With HSE06 hybrid DFT, we obtain for MgRb₆F₈ [Fm3̄m] a calculated energy gap of 6.79 eV.

With AMSET without the carriers' screening of phonons (r²SCAN's bands fitted to HSE06's, with spin-orbit coupling), we obtain for Ca3AsN [Pnma] a polar optical phonon (POP) fraction of intrinsic hole scattering at 600 K of 99 %, an AMSET peak σS² along the most favorable axis divided by σS² along the least favorable axis at equal p-type doping and 600 K of 1.1, an AMSET best-axis power factor S²σ at optimal hole doping at 600 K of 5.7 μW/(cm K²), a hole conductivity σp from AMSET (10¹⁹ holes/cm³, 600 K) of 18 S/cm and a hole mobility at p = 10¹⁹ cm⁻³ and 600 K (AMSET) of 11 cm2/V·s.

Calculations on β-copper gallium oxide with r2SCAN meta-GGA yield an E_f of -1.34 eV per atom.

Calculations on Pt₂PdNi₂Fe₂ [C2/m] with r2SCAN meta-GGA yield a d ln M/d ln V of 0.49 and a hydrostatic bulk modulus of 206 GPa.

With HSE06 hybrid DFT, we obtain for the (001) surface of Mg2GeO4 [Fddd] (13.5 Å film) a mean nearest-neighbor separation of 1.820 Å, a z_max − z_min of the slab's atomic positions of 12.29 Å and a minimum interatomic distance of 1.741 Å.

Calculations on ordered Mg₀.₆Cd₀.₂Zn₀.₂Se₀.₂Te₀.₈ [Cm] with GGA-PBEsol yield a cell volume per atom of 30.9 Å^3/atom.

Calculations on InScRbCsO₄ [P2/m] (at the lattice parameters of CsRbTlInO₄) with r2SCAN meta-GGA yield a lowest optical phonon frequency at Γ (imaginary shown as negative) of 35.10 cm^-1, an average high-frequency dielectric constant of 4.000 and a static refractive index n(0) averaged over directions of 2.000.

Calculations on Cu3Zn [P4/mmm] with r2SCAN meta-GGA yield an average DOS within approximately ±0.2 eV of the Fermi level of 0.281 states/eV per atom, an avg. Fermi velocity vF of 10.07 10⁵ m/s, a Drude ħω_p (rms average over x, y and z) of 8.906 eV, an unscreened plasma energy in the basal plane of 8.926 eV, a ħω_p,c of 8.867 eV and a bulk resistivity × MFP, directional mean of 7.161 10⁻¹⁶ Ω m².

Calculations on Ag2HgI4 [P-42m] with r²SCAN+rVV10 yield a cell volume per atom of 36.6 Å^3/atom. As measured, it has a volume of 36.41 Å³/atom (diffraction).

With r²SCAN+rVV10, we obtain for the indium(101)/Hf₃Si₂(110) interface, fit 3 an ideal work of separation (W_sep) of 2.97 J m⁻², a shortest interatomic distance across the interface of 2.95 Å and a contact potential difference of -0.195 eV.

With DFT-LDA, we obtain for zincblende magnesium selenide (+2% (110) biaxial strain) a cell volume per atom of 25.8 Å^3/atom.

Calculations on Zn2WMoO6 [P21/c] with r²SCAN+U yield a zinc 3d occupation number per atom of 9.9, a centre of gravity of the occupied Zn 3d states with respect to the top of the valence band of -6.21 eV, a tungsten 5d occupation number per atom of 3.3, a centre of gravity of the occupied W 5d states with respect to the top of the valence band of -5.03 eV, a molybdenum 4d occupation number per atom of 4.1 and a centre of gravity of the occupied Mo 4d states with respect to the top of the valence band of -3.24 eV.

With r2SCAN meta-GGA, we obtain for HfYGe₂N₅ [P6̄m2] an E_f of -0.71 eV per atom.

Calculations on chalcopyrite ZGP [I4̄2d] (gap: HSE06, wavelength: 193, period: 100, width: 30, height: 150) with an index that was given by hand (remark: with an index that was given by hand) yield a WGP ER (λ = 193 nm) of 27.4 dB, a wire-grid polarizer transmittance at 193 nm of 43 %, a film refractive index at 193 nm of 2.83 and an imaginary refractive index k of the film at 193 nm of 3.53.

With r2SCAN meta-GGA, we obtain for a neutral C vacancy defect in AlSiCN [P3m1] (C-rich limit) an energy of formation with atoms fixed at their unrelaxed positions of 5.63 eV.

With r²SCAN+rVV10, we obtain for the aluminum fluoride (011̄2)/nickel(100) interface (remark: an idealized interface; this method failed its lab check) an inverse areal capacitance of the interface with ions free to relax of -8.9 m²/F and a relaxed-ion interfacial contribution to the equivalent oxide thickness of -3.1 Å.

With r²SCAN+rVV10, we obtain for vanadium disulfide [P6₃mc] a bulk elastic modulus of 48 GPa.

Calculations on CuPt₇Ca₂P₃ [I4̄m2] with r2SCAN meta-GGA yield a single-crystal elastic constant C11 of 239 GPa, a single-crystal elastic constant C12 of 120 GPa, a single-crystal elastic constant C13 of 133 GPa, a single-crystal elastic constant C33 of 244 GPa, a single-crystal elastic constant C44 of 54.5 GPa and a single-crystal elastic constant C66 of 49.7 GPa.

Calculations on C₂H₉CoNO₇P₂ [P1̄] with r²SCAN+U+rVV10 yield a B/G of 1.80, a compressional wave velocity of 5.48 km/s, a transverse elastic wave velocity vt of 3.10 km/s, an average sound speed v_avg of 3.44 km/s, a θD of 498 K and a minimum lattice thermal conductivity κ_min of 1.5 W/mK.

With r2SCAN meta-GGA, we obtain for indium(III) nitrate [Cc] an ωLO,max of 1550 cm^-1.

With r²SCAN+rVV10, we obtain for C₈H₅CuN₇O₂ [P1̄] a cell volume per atom of 10.8 Å^3/atom. Experiment gives it a volume of 11.48 Å³/atom (294 K, diffraction).

With r²SCAN+D3(BJ), we obtain for CTe2 [Ibam] a theoretical density of 4.298 g/cm³, a mean nearest-neighbor separation of 1.906 Å, a unit cell dimension a of 6.511 Å, a unit-cell parameter b of 8.644 Å, a length of lattice vector c of 7.338 Å and an average Te-site bond length (first coordination sphere) of 1.906 Å.

With r2SCAN meta-GGA, we obtain for Ga₃Co₂Mn [P4/mmm] a bulk elastic modulus of 129 GPa.

Calculations on Zn₂AgMgCa [Imm2] with r2SCAN meta-GGA yield an imaginary part of the interband dielectric function at 3 eV of 4.7 and an imaginary part of the interband dielectric function at 5 eV of 2.9.